First-principles data

* TaTiB2 (P-1), NSP calculation: r²SCAN volume per atom 10.9 Å^3/atom
* Fe2TlNaO6 (P21/m): r2SCAN+U site magnetic moment (max.) 3.60 μB, μ_0M_s 0.88 T, absolute spin polarisation at the Fermi level 100 %, FM stabilisation energy against the most favourable competing order 16.8 meV per magnetic atom
* LiMgAuSn (F-43m), on the lattice of LiMgPdSn: GGA-PBEsol Poisson's ratio from the Hill-averaged bulk and shear moduli 0.369
* BaGeF6 (Fm-3m): GGA-PBE density ρ 3.10 g cm⁻³, decomposition energy (negative if stable) 21 meV atom⁻¹, cohesive energy Ec 4.63 eV/atom; vs observed: BaGeF6 (R-3m): density = 4.56 g/cm³
* Co6H (C2/m): r²SCAN total density of states (TDOS) at EF 0.62 per eV per atom
* ordered Zr0.5Hf0.5C (P-6m2): PET-OMAD-S (machine-learned potential) ΔEf -0.63 eV/atom
* TlF (Pbcm): G0W0 from r2SCAN (with r2SCAN's spin-orbit coupling added) calculated G0W0+SOC direct band gap 4.66 eV, calculated energy difference between the lowest direct and fundamental quasiparticle gaps (G₀W₀ including spin–orbit coupling) 0.06 eV
* InKTe2 (I4/mcm), cell parameters taken from TlInTe2: GGA-PBEsol conduction-band effective mass 0.23 mₑ
* Th2K3Cl9 (P63/mmc): r2SCAN+rVV10 magnetic moment per atom 0.00 Bohr magnetons per atom
* Pb2OTe (R-3m): SevenNet-0 (machine-learned potential) wavenumber of the lowest-lying optical phonon at the Brillouin zone centre (negative if imaginary) -79.37 cm^-1
* CuNiLi5Si2 (P3m1): r²SCAN density ρ 2.87 g cm⁻³, cohesive energy Ec 3.12 eV/atom, total density of states (TDOS) at EF 0.274 per eV per atom
* delafossite CuScO2 (R-3m), at p = 2.5 GPa: GGA-PBEsol volume per atom 12.4 Å^3/atom; vs observed: CuScO2 (R-3m) at ambient pressure: volume = 12.75 Å³/atom (diffraction)
* Ta4KO8F5 (C2221): r2SCAN, of the electrons alone, at long wavelengths refraction index 1.862, birefringence 0.081
* Sn2ZrHfS8 (P3m1): HSE06@PBE calculated E_gap 1.91 eV
* Al2PSb (P-4m2), at 4 GPa: SCAN calculated Eg (direct) 0.899 eV
* S8O (Cmc21): r2SCAN+D4 density ρ 1.94 g cm⁻³, decomposition energy (negative if stable) 68 meV atom⁻¹; vs observed: S8O (Pca21): density = 2.13 g/cm³
* CsCl-type ZnY: GGA-PBE volume per atom 22.8 Å^3/atom; vs observed: volume = 22.56 Å³/atom (diffraction)
* Al3PtNi (P-3m1): a learned potential, quasi-harmonic to first order, on a structure that the potential relaxed and DFT didn't direction-averaged linear CTE at 300 K (MLIP) 9.6 ×10⁻⁶ K⁻¹, average linear CTE (300–1000 K, MLIP) 10.4 ×10⁻⁶ K⁻¹, mean Grüneisen constant at 300 K using a machine-learned force field 1.73, MLIP-predicted isochoric thermal pressure coefficient at 300 K 4.33 MPa/K, a-axis CTE at 300 K (MLIP) 10.6 ×10⁻⁶ K⁻¹, MLIP-predicted axial thermal expansion coefficient αb at 300 K 10.6 ×10⁻⁶ K⁻¹
* zinc-blende CuCl (F-43m), (110) surface, 11.2 Å film: GGA-PBE surface ionization potential 5.62 eV
* 10^19 cm⁻³ Cu-doped SnSe from growth at 500 °C and anion share 0.5: VASP (PBEsol) log10 p (cm^-3) 19.11, acceptor ionization energy 0.000865 eV, log₁₀(solubility/cm⁻³) 18.76, thermodynamic supersaturation 0.0377 eV
* Cs2CaPbF6 (Fm-3m): a learned potential, harmonic, on a structure that the potential relaxed and DFT didn't frequency of the softest zone-centre optic mode with a machine-learning interatomic potential (negative when imaginary) -34 cm^-1, highest zone-centre mode wavenumber from an ML force field neglecting LO/TO splitting 458 cm^-1, MLIP-predicted frequency of the softest cell-doubling mode (negative for an unstable mode) -19 cm^-1, frequency of the most unstable phonon mode with a machine-learned interatomic potential (negative, or 0 if all modes are stable) -34 cm^-1, maximum phonon frequency (machine-learning potential) 467 cm^-1
* In2BAsSb2 (I-4m2): PET-OMat-S (machine-learned potential) wavenumber of the lowest-lying optical phonon at the Brillouin zone centre (negative if imaginary) 43.05 cm^-1
* Sr11Re4O24 (I41/a): r²SCAN ΔEf -2.70 eV/atom
* FeSrSi (P4/nmm): r²SCAN ΔEf -0.26 eV/atom